Calculations on monoclinic Ni2 S4 Tl2 U1 [C2/m] with r²SCAN yield a magnitude of m_s(Ni) with SOC of 0.76 μB, a magnitude of m_s(U) with SOC of 1.61 μB and a total m_s (with SOC) of 0.11 μB per formula unit. With GGA-PBEsol, we obtain for a (10-11) slab of rhombohedral Mn7 Zr6 [R-3m] (d_slab = 4.2 Å) a calculated bandgap of 0.00 eV. With r2SCAN+rVV10 with HSE06 band edges, we obtain for cubic SrPd2(100)/rhombohedral NaInS2(10-14) (remark: this method failed a lab check: a barrier's change between two metals on one substrate) an n-type Schottky barrier height of 0.291 eV and a p-type Schottky barrier height of 2.51 eV. With r2SCAN+U+rVV10, we obtain for K2CdNiCl6 [R-3m] a total magnetic moment per atom of 0.00 Bohr magnetons per atom. With r²SCAN, we obtain for SrInSn4 [Immm] a Fermi-level DOS including spin-orbit effects of 0.38 per eV per atom. With the study of a defect (r2SCAN, along one configuration coordinate), we obtain for Cu substituting for Al in zinc-blende AlP a full width at half maximum of the defect emission at room temperature of 0.24 eV and a HR factor of the defect of 3.7. Calculations on trigonal F6 Fe1 Rh1 [P-31c] with r2SCAN+U yield a principal EFG component V_zz at the Fe site of -1.65 ×10²¹ V/m², an EFG asymmetry parameter η at the Fe site of 0.00, a principal EFG component V_zz at the Rh site of 0.196 ×10²¹ V/m², an EFG asymmetry parameter η at the Rh site of 0.00, a principal EFG component V_zz at the F site of 16.4 ×10²¹ V/m² and an EFG asymmetry parameter η at the F site of 0.31. Calculations on LiNbO3-type LiTaO3 (+2% [1-100] uniaxial strain) with GGA-PBEsol yield a volume of 10.7 A^3/atom. In experiments on unstrained LiTaO3 (R3c), the volume is 10.57 Å³/atom (293 K, diffraction). With HSE12, we obtain for trigonal Co6 Ge4 Ir1 [P3m1] (remark: doubtful: the cell isn't fully relaxed) a volume of 13.5 A^3/atom. Calculations on orthorhombic As3 K4 [Cmcm] with r2SCAN+rVV10 yield a hole eff. mass (c direction) of 1.2 m₀, a m_h* (∥ a) of 1.2 m₀ and a hole effective mass along the b axis of 4.3 m₀. With r2SCAN+rVV10, we obtain for orthorhombic Ba1 Se4 Y2 [Cmcm] a principal EFG component V_zz at the Ba site of 7.29 ×10²¹ V/m², an EFG asymmetry parameter η at the Ba site of 0.08, an absolute value of the nuclear quadrupole coupling constant of barium of 41.6 MHz, a highest Ba NQR frequency of 20.8 MHz, a principal EFG component V_zz at the Y site of -4.96 ×10²¹ V/m² and an EFG asymmetry parameter η at the Y site of 0.36. Calculations on rhombohedral Bi1 F12 Mg3 Rb2 [R-3m] with r2SCAN shifted to the HSE06 gap yield an absorption coefficient at 589 nm from direct transitions of 0.00 per μm.